First-principles data

According to r2SCAN, Na₂PbHgCl₆ in R3 (+0.75% uniaxial deformation along [11̄00]) has a lowest optical phonon at the zone centre (negative if imaginary) of 51.27 cm⁻¹, a mean electronic relative permittivity of 3.510 and a long-wavelength refractive index (mean over directions) of 1.874.
When Sr2CoWO6 (P21/c) is measured, the volume is 12.39 Å³/atom (diffraction). At the r2SCAN+rVV10 level, double perovskite strontium cobalt tungstate in I4/m (remark: not the ground state) shows a volume of 12.2 Å³/atom.